Y2Ni4GeP3 (P4mm); r²SCAN; interband ε2 (0.5 eV) 29; interband ε2 (0.75 eV) 28; interband ε2 (1 eV) 21; interband ε2 (1.25 eV) 22; interband ε2 (1.5 eV) 18; interband ε2 (2 eV) 14
CaCuTeF (P4/nmm); r²SCAN; shear modulus 15.5 GPa; Young's modulus 43.0 GPa; Poisson ratio 0.39; density 5.52 g/cm³; hydrostatic bulk modulus 62.8 GPa; universal anisotropy index 3.6
LaMgGe2 (I41/amd); r²SCAN; formation energy -0.69 eV/atom
α-AgGaO2, Hg_Ag, 7.69% Hg; r²SCAN; calculated widest gap near the Fermi level 0.773 eV; calculated gap between filled and empty levels 0.000 eV; vs measured: undoped AgGaO2 (R-3m): optical gap 2.38 eV (optical onset)